{"compound": "NbNi₆Al", "space_group": "P-6m2, no. 187", "method": "r2SCAN", "absorption of a small sphere in water (400 to 700 nm) [μm²/μm³]": 10, "absorption of a small sphere in water (700 to 1350 nm) [μm²/μm³]": 3.0}
{"compound": "copper oxyselenite (Cu₂O(SeO₃))", "space_group": "P2₁/c, no. 14", "system": "300 K", "method": "r2SCAN", "median free path (heat carriers) [nm]": 41, "median speed (heat carriers) [km/s]": 2.2, "median lifetime (heat carriers) [ps]": 16}
{"compound": "Sc2Ge5", "space_group": "Pmmn", "method": "r2SCAN", "states at the Fermi level [per eV per atom]": 0.36}
{"compound": "zinc silicate (Zn₂SiO₄)", "space_group": "I-42m, no. 121", "method": "rSCAN", "hole mass (harmonic mean over directions) [m_e]": 1.778}
{"compound": "Nb2CH2", "space_group": "P-3m1", "method": "PBEsol", "formation energy [eV per atom]": -0.52}
{"compound": "KCd₂AcF₈", "space_group": "I-4m2, no. 119", "method": "r2SCAN", "nearest neighbours (Cd–F) [Å]": 2.38, "nearest neighbours (Ac–F) [Å]": 2.50, "nearest neighbours (K–F) [Å]": 2.60}
{"compound": "Li2CdSnS4", "space_group": "I-42m", "system": "+3% biaxial strain in the (001) plane, other dimensions held", "method": "r2SCAN+D3(BJ)", "computed smallest direct gap [eV]": 2.188, "measured": "unstrained Li2CdSnS4 (Pmn21): band gap = 3.26 eV (powder, diffuse reflectance)"}
{"compound": "ferroelectric lithium tantalate", "method": "r2SCAN", "largest longitudinal e [C/m²]": 3.78, "largest longitudinal d [pC/N]": 17.6, "largest shear d [pC/N]": 35.3, "size of hydrostatic d [pC/N]": 3.2, "largest longitudinal g [mV m/N]": 41.1, "largest thickness coupling k2 [%]": 14.3}
{"compound": "C12H14N4O2", "space_group": "P21/c", "method": "r2SCAN+rVV10", "formation energy [eV per atom]": -0.15}
{"compound": "wurtzite cadmium sulphide", "system": "+1.5% (11-20) biaxial strain, out-of-plane dimension fixed", "method": "LDA", "energy relative to the unstrained cell [meV/atom]": 4.927, "mean in-plane stress, positive in tension [GPa]": 2.125}
{"compound": "Ca₂PbBr₆", "space_group": "C2/m, no. 12", "method": "TASK", "remark": "doubtful", "hole mass (harmonic mean over directions) [m_e]": 1.692}
{"compound": "URuSb2", "space_group": "P4/nmm", "system": "(101) surface, ending in Sb over RuSb", "method": "r2SCAN", "tensile surface stress averaged over directions [N/m]": 1.4}
{"compound": "mullite-type LaMn₂O₅", "method": "r2SCAN+U", "field gradient Vzz (La) [×10²¹ V/m²]": 12.9, "field gradient's asymmetry (La)": 0.53, "quadrupole coupling size (La) [MHz]": 64.1, "highest NQR line (La) [MHz]": 13.3}
{"compound": "Ca3N2", "space_group": "R-3c", "system": "interstitial N", "method": "r2SCAN with HSE06 band edges", "unpaired electrons (charge +1)": 2, "unpaired electrons (charge 0)": 1, "unpaired electrons (charge -1)": 0.00}
{"compound": "Ba₃Sc₂O₅S", "space_group": "P4/mmm, no. 123", "method": "r2SCAN", "energy above hull [meV/atom]": 0.0, "cohesive energy [eV/atom]": 6.11, "density [g/cm³]": 5.19}
{"compound": "BaLa₂Nb₂O₉", "space_group": "I4/mmm, no. 139", "system": "under uniaxial strain of +1% in the [100] direction, other dimensions fixed", "method": "HSE06", "mean distance to the nearest neighbour [Å]": 2.118, "shortest distance from O to its first shell of neighbours [Å]": 1.825, "longest distance from O to its first shell of neighbours [Å]": 2.356}
{"compound": "MgTiPt2Bi2", "space_group": "I-42d", "method": "r2SCAN", "interband ε2 (0.5 eV)": 16, "interband ε2 (0.75 eV)": 15, "interband ε2 (1 eV)": 15, "interband ε2 (1.25 eV)": 19, "interband ε2 (1.5 eV)": 20, "interband ε2 (2 eV)": 20}
{"compound": "Cs2TiS3", "space_group": "Cmcm", "method": "r2SCAN with spin–orbit coupling", "valence spin splitting [meV]": 0.00, "valence spin splitting coefficient α [eV Å]": 0.00, "conduction spin splitting [meV]": 0.00, "conduction spin splitting coefficient α [eV Å]": 0.00}
{"compound": "Mg₂NF", "space_group": "R-3m, no. 166", "method": "r2SCAN", "field gradient Vzz (Mg) [×10²¹ V/m²]": 2.53, "field gradient's asymmetry (Mg)": 0.00, "quadrupole coupling size (Mg) [MHz]": 12.2, "highest NQR line (Mg) [MHz]": 3.66, "field gradient Vzz (N) [×10²¹ V/m²]": 2.57, "field gradient's asymmetry (N)": 0.00}
{"compound": "InSb₂S₄F", "space_group": "C2/m, no. 12", "method": "r2SCAN+rVV10", "mean electron effective mass [electron masses]": 0.40}
{"compound": "Cu5Zn7Ga", "space_group": "Imm2", "method": "r2SCAN", "volume [Å³ per atom]": 13.7}
{"compound": "Ir₃Zn₈", "space_group": "C2/m, no. 12", "method": "r2SCAN", "elastic constant (C11) [GPa]": 212, "elastic constant (C12) [GPa]": 135, "elastic constant (C13) [GPa]": 105, "elastic constant (C22) [GPa]": 214, "elastic constant (C23) [GPa]": 154, "elastic constant (C33) [GPa]": 215}
{"compound": "VO₂(IO₃)", "space_group": "Cc, no. 9", "method": "HSE06", "computed band gap [eV]": 3.40}
{"compound": "BaSr₃P₂Br₂", "space_group": "Cm, no. 8", "method": "r2SCAN+rVV10", "electron mass (along b) [m_e]": 0.45, "electron mass (at 8° from [10−1]) [m_e]": 0.46, "electron mass (at 28° from [101]) [m_e]": 0.50}